Simulation summary

1. β-tungsten monoboride [Cmcm]: DFT-r2SCAN electron phonon coupling lambda 0.67, three lowest branches share of lambda 42 %, superconducting temperature 5.7 K, superconducting temperature anisotropic 6.0 K, superconducting temperature by McMillan's formula 6.4 K, superconducting temperature by Allen and Dynes formula 6.6 K; vs measured: superconducting temperature = 2.8 K (by magnetic measurements)
2. BaLaRh<sub>4</sub> [F-43m]: DFT-r2SCAN electron phonon coupling lambda 0.50, three lowest branches share of lambda 16 %, superconducting temperature 0.93 K, superconducting temperature anisotropic 0.83 K, superconducting temperature by McMillan's formula 1.0 K, superconducting temperature by Allen and Dynes formula 1.1 K
3. PrSn<sub>3</sub> [Pm-3m]: DFT-r2SCAN electron phonon coupling lambda 1.29, three lowest branches share of lambda 46 %, superconducting temperature without 4f moments 7.3 K, superconducting temperature anisotropic without 4f moments 7.4 K, superconducting temperature by McMillan's formula without 4f moments 7.1 K, superconducting temperature by Allen and Dynes formula without 4f moments 7.7 K
4. Nb<sub>2</sub>CS MAX phase: DFT-r2SCAN electron phonon coupling lambda 0.93, three lowest branches share of lambda 30 %, superconducting temperature 11 K, superconducting temperature anisotropic 12 K, superconducting temperature by McMillan's formula 12 K, superconducting temperature by Allen and Dynes formula 13 K; vs measured: superconducting temperature = 5 K (C content x = 0.8-1)
5. CsCl-type YMg: DFT-r2SCAN electron phonon coupling lambda 0.38, three lowest branches share of lambda 62 %, superconducting temperature 0.17 K, superconducting temperature anisotropic 0.24 K, superconducting temperature by McMillan's formula 0.21 K, superconducting temperature by Allen and Dynes formula 0.21 K
6. LaAu<sub>2</sub>Si<sub>2</sub> [I4/mmm]: DFT-r2SCAN electron phonon coupling lambda 0.35, three lowest branches share of lambda 30 %, superconducting temperature 0.00 K, superconducting temperature anisotropic 0.00 K, Sommerfeld coefficient with phonon enhancement 4.2 mJ/(K² mol of formula units), states of both spins at Fermi level 0.26 per eV per atom
7. 1T-TiTe2 [P-3m1]: PBEsol+SOC electron phonon coupling lambda 0.37, three lowest branches share of lambda 30 %, superconducting temperature 0.12 K, superconducting temperature anisotropic 0.18 K, superconducting temperature by McMillan's formula 0.14 K, superconducting temperature by Allen and Dynes formula 0.15 K
8. WSi [P4/nmm]: DFT-r2SCAN electron phonon coupling lambda 0.16, three lowest branches share of lambda 36 %, superconducting temperature 0.00 K, superconducting temperature anisotropic 0.00 K, Sommerfeld coefficient with phonon enhancement 0.94 mJ/(K² mol of formula units), states of both spins at Fermi level 0.17 per eV per atom
9. TiIrPtZn [I-4m2]: DFT-r2SCAN electron phonon coupling lambda 0.24, three lowest branches share of lambda 39 %, superconducting temperature 0.00 K, superconducting temperature anisotropic 0.00 K, Sommerfeld coefficient with phonon enhancement 3.8 mJ/(K² mol of formula units), states of both spins at Fermi level 0.32 per eV per atom
10. Pd5ZnSe [P4/mmm]: DFT-r2SCAN electron phonon coupling lambda 0.20, three lowest branches share of lambda 42 %, superconducting temperature 0.00 K, superconducting temperature anisotropic 0.00 K, Sommerfeld coefficient with phonon enhancement 4.5 mJ/(K² mol of formula units), states of both spins at Fermi level 0.23 per eV per atom
11. ErCoSi<sub>2</sub> [Cmcm]: DFT-r2SCAN electron phonon coupling lambda 0.47, three lowest branches share of lambda 22 %, superconducting temperature without 4f moments 0.99 K, superconducting temperature anisotropic without 4f moments 1.1 K, superconducting temperature by McMillan's formula without 4f moments 1.2 K, superconducting temperature by Allen and Dynes formula without 4f moments 1.2 K
12. Sc<sub>6</sub>S<sub>5</sub> [C2/m]: DFT-r2SCAN electron phonon coupling lambda 0.36, three lowest branches share of lambda 16 %, superconducting temperature 0.15 K, superconducting temperature anisotropic 0.21 K, superconducting temperature by McMillan's formula 0.17 K, superconducting temperature by Allen and Dynes formula 0.17 K
13. ZnMn<sub>2</sub>Te<sub>4</sub> [Fd-3m]: DFT-PBEsol electron phonon coupling lambda (carriers by spin, minority) 0.25, transport electron phonon coupling (carriers by spin, minority) 0.28
14. Zr<sub>3</sub>Cu<sub>4</sub>Si<sub>2</sub> [P-62m]: DFT-r2SCAN electron phonon coupling lambda 0.33, three lowest branches share of lambda 16 %, superconducting temperature 0.00 K, superconducting temperature anisotropic 0.11 K, Sommerfeld coefficient with phonon enhancement 13 mJ/(K² mol of formula units), states of both spins at Fermi level 0.45 per eV per atom
15. Tm<sub>2</sub>Pd<sub>2</sub>Pb [P4/mbm]: DFT-r2SCAN electron phonon coupling lambda 0.40, three lowest branches share of lambda 22 %, superconducting temperature without 4f moments 0.16 K, superconducting temperature anisotropic without 4f moments 0.23 K, superconducting temperature by McMillan's formula without 4f moments 0.19 K, superconducting temperature by Allen and Dynes formula without 4f moments 0.19 K
16. BaPt [P63/mmc]: DFT-r2SCAN electron phonon coupling lambda 0.13, three lowest branches share of lambda 44 %, superconducting temperature 0.00 K, superconducting temperature anisotropic 0.00 K, Sommerfeld coefficient with phonon enhancement 1.2 mJ/(K² mol of formula units), states of both spins at Fermi level 0.23 per eV per atom
17. SnNb<sub>3</sub>S<sub>6</sub> [P6<sub>3</sub>22]: PBEsol+SOC electron phonon coupling lambda 0.27, three lowest branches share of lambda 3 %, superconducting temperature 0.00 K, superconducting temperature anisotropic 0.00 K, Sommerfeld coefficient with phonon enhancement 8.8 mJ/(K² mol of formula units), states of both spins at Fermi level 0.29 per eV per atom
18. hafnium dodecaboride [Fm-3m]: PBEsol+SOC electron phonon coupling lambda 0.69, three lowest branches share of lambda 62 %, superconducting temperature 3.7 K, superconducting temperature anisotropic 3.6 K, superconducting temperature by McMillan's formula 4.8 K, superconducting temperature by Allen and Dynes formula 5.0 K
19. La<sub>4</sub>SiSe<sub>2</sub>S [P2/m]: DFT-r2SCAN electron phonon coupling lambda 0.27, three lowest branches share of lambda 10 %, superconducting temperature 0.00 K, superconducting temperature anisotropic 0.00 K, Sommerfeld coefficient with phonon enhancement 9.9 mJ/(K² mol of formula units), states of both spins at Fermi level 0.41 per eV per atom
20. Ni<sub>5</sub>Pd<sub>3</sub> [P4/mmm]: DFT-PBEsol electron phonon coupling lambda (carriers by spin, minority) 0.43, transport electron phonon coupling (carriers by spin, minority) 0.49
21. Ta<sub>3</sub>Al<sub>2</sub>C [P4<sub>1</sub>32]: DFT-r2SCAN electron phonon coupling lambda 0.30, three lowest branches share of lambda 6 %, superconducting temperature 0.00 K, superconducting temperature anisotropic 0.00 K, Sommerfeld coefficient with phonon enhancement 5.2 mJ/(K² mol of formula units), states of both spins at Fermi level 0.28 per eV per atom
22. FeNiPt<sub>2</sub> [P4/mmm]: DFT-PBEsol electron phonon coupling lambda (carriers by spin, minority) 0.38, transport electron phonon coupling (carriers by spin, minority) 0.45
23. Nb<sub>7</sub>Ru<sub>6</sub>B<sub>8</sub> [P6/m]: DFT-r2SCAN electron phonon coupling lambda 0.51, three lowest branches share of lambda 10 %, superconducting temperature 2.5 K, superconducting temperature anisotropic 2.9 K, superconducting temperature by McMillan's formula 2.9 K, superconducting temperature by Allen and Dynes formula 2.9 K
24. In [I4/mmm]: DFT-r2SCAN electron phonon coupling lambda 1.13, superconducting temperature 4.2 K, superconducting temperature anisotropic 4.3 K, superconducting temperature by McMillan's formula 4.2 K, superconducting temperature by Allen and Dynes formula 4.6 K, superconducting gap 0.72 meV; vs measured: electron–phonon coupling constant = 0.805 (inversion of superconducting tunnelling spectra), superconducting temperature = 3.41 K (at 1 atm)